Computed values

Task: estimate the PBEsol result for Nb8Co4C9 [C2/m, #12].
Answer: calculated density 7.80 g/cm³, E_compound − E_competing phases 66 meV atom⁻¹ and DOS at E_F 0.55 per eV per atom

Q: What does LDA give for CaPb4Se3S2 [Cm, #8] (remark: doubtful: it includes the strain energy of another functional's geometry)?
A: The ΔH_mix relative to CaPb4S5 (I4/m) and CaPb4Se5 (I4/m) is 6.716 meV atom⁻¹.

Task: estimate the r²SCAN with HSE06 band edges result for F incorporated on the O sublattice (FO) in Sr2(NO3)(OH)3 [P-62m, #189] (Wyckoff position 3f (0.81, 0, 0)).
Answer: unpaired electron count at charge +1 0.00, unpaired electron count at charge 0 1 and unpaired electron count at charge -1 0.00

Q: What does LDA give for ZnCu [Fd-3m, #227]?
A: The cell volume per atom is 12.1 A^3/atom.
In experiments on ZnCu (Pm-3m), the volume is 12.77 Å³/atom (diffraction).

Q: What does r²SCAN+U give for MgCoMn3O8 [C2/m, #12]?
A: The m*_h (9° off [10−1]) is 1.1 mₑ, the m_h* (∥ b) is 1.4 mₑ and the m*_h (26° off [101]) is 2.2 mₑ.

Q: What does r²SCAN + SOC give for electrons in the conduction band of KAuTe [P63/mmc, #194] (remark: The undoped crystal's own electrons and holes change the coefficient by 10 μV/K or more up to 10¹⁹ per cm³ at 300 K, up to 10¹⁹ at 600 K and up to 10²⁰ at 900 K, and the second set's often at heavier doping and lower temperature too. Those values hang on the overlap, and on giving electrons and holes the same relaxation time. r2SCAN can close a real gap)?
A: The thermopower at 600 K for a doping level of 1e+18 cm⁻³ is -65 μV K⁻¹, the thermopower at 600 K for a doping level of 1e+19 cm⁻³ is -72 μV K⁻¹ and the thermopower at 600 K for a doping level of 1e+20 cm⁻³ is -56 μV K⁻¹.

Q: What does r²SCAN+rVV10 give for a NiAl(110) coating on Al-terminated Ti2AlC(0001) (211 MAX structure)?
A: The W_sep is 2.85 J m-2, the min(W_sep, 2γ_metal) is 2.85 J m-2, the Young contact angle θ_Y is 65 degrees and the separation between the metal and substrate slabs is 2.08 Å.

Q: What does r2SCAN give for NiPdGa2 [P21, #4]?
A: The mean Bader charge on nickel atoms is -0.25 e, the mean Bader charge on palladium atoms is -0.63 e and the mean Bader charge on gallium atoms is 0.44 e.

Task: estimate the r²SCAN with HSE06 band edges result for Si incorporated on the As sublattice (SiAs) in Cu3AsS4 [I-42m, #121] (under the most favorable growth conditions for the defect) (remark: further charges may be stable).
Answer: formation energy ΔE_f with the Fermi level at the center of the bandgap -0.06 eV

Q: What does r2SCAN give for MgHfSb [P4/nmm, #129]?
A: The Re(ε) at 633 nm is 18 and the imaginary part of the relative permittivity at 633 nm is 15.

Q: What does r2SCAN give for Ba2Sc8In2Ga2O3 [I4/mmm]?
A: The calculated density is 4.93 g/cm³, the cohesive energy is 4.76 eV atom⁻¹ and the DOS at E_F is 0.258 per eV per atom.

Task: estimate the r2SCAN result for a (21-30)-oriented LaHg2 surface [P63/mmc, #194].
Answer: workfunction 3.46 eV